Electron affinity
- indium (In): 0.38 eV
- chlorine (Cl): 3.61 eV
- cobalt (Co): 0.66 eV
- calcium (Ca): 0.025 eV
- gadolinium (Gd): 0.21 eV
- rhenium (Re): 0.060 eV